mBEEF predicts that SrY2Cl8 [P4/mmm] has a V/N of 27.6 Å^3/atom.

EAM (force field) gives Ti5Ta4Pt [P4/mmm] a V/N of 17.6 Å^3/atom.

r2SCAN meta-GGA predicts that LiSrAsS3 [P21/c] has a V/N of 23.6 Å^3/atom.

PBEsol+U predicts that trigonal MgZn2O3 [P-3m1] has a V/N of 9.6 Å^3/atom.

In experiments on GdVO4 (I41/amd), the volume is 13.63 Å³/atom (diffraction). HSE06 hybrid DFT predicts that GdVO4 [I41/amd] has a V/N of 13.7 Å^3/atom.

r²SCAN+D3(BJ) predicts that monoclinic In2Ga2Se3Te [Cm] has a V/N of 28.5 Å^3/atom.

r2SCAN meta-GGA gives CaMg7Si4 [P-43m] a V/N of 22.4 Å^3/atom.

r2SCAN meta-GGA gives Cu2SnGeAs4 [I-4] a V/N of 22.5 Å^3/atom.

HSE06 hybrid DFT gives delta-Ni2Al3 a V/N of 13.5 Å^3/atom.

r2SCAN meta-GGA predicts that orthorhombic Ca3TaAs3O [Pnma] has a V/N of 24.5 Å^3/atom.

r²SCAN+rVV10 predicts that tetragonal SrEuI2F2 [P4mm] has a V/N of 26.1 Å^3/atom.

As measured, C11H10O3 (P21) has a volume of 10.04 Å³/atom (173 K, diffraction). r²SCAN+rVV10 predicts that monoclinic C11H10O3 [P2_1] has a V/N of 9.2 Å^3/atom.

r²SCAN+rVV10 predicts that triclinic SrPbSn2Cl8 [P-1] has a V/N of 30.4 Å^3/atom.

r2SCAN meta-GGA predicts that monoclinic PbCdSTe [Cm] has a V/N of 27.4 Å^3/atom.

r2SCAN meta-GGA gives Ca2CdPSb [Cmc21] (-0.5% uniaxial strain along [100]) a V/N of 27.0 Å^3/atom.

r2SCAN meta-GGA predicts that LaYH4 [P4/nmm] has a V/N of 13.4 Å^3/atom.

DFT (PBEsol) gives rhombohedral Cd2Mg2SeTe3 [R3m] a V/N of 32.0 Å^3/atom.

HISS gives Nb3Co2Cu [P-3m1] (+1% uniaxial strain along [11-20]) a V/N of 14.0 Å^3/atom.

r2SCAN meta-GGA gives trigonal Ca2ZnO3 [P-3m1] a V/N of 12.4 Å^3/atom.

r²SCAN+rVV10 predicts that monoclinic Ag(BF4)2 [C2/m] has a V/N of 11.2 Å^3/atom.

r²SCAN+rVV10 gives trigonal InGeSbO6 [P321] a V/N of 11.1 Å^3/atom.

r2SCAN meta-GGA gives Y3RhAg [C2/m] a V/N of 24.6 Å^3/atom.

OFR2 gives rhombohedral Nb2GaP [R-3m] a V/N of 16.8 Å^3/atom.

As measured, In2O3 (Ia-3) has a volume of 12.94 Å³/atom (diffraction). LAK gives bixbyite In2O3 [Ia-3] a V/N of 13.5 Å^3/atom.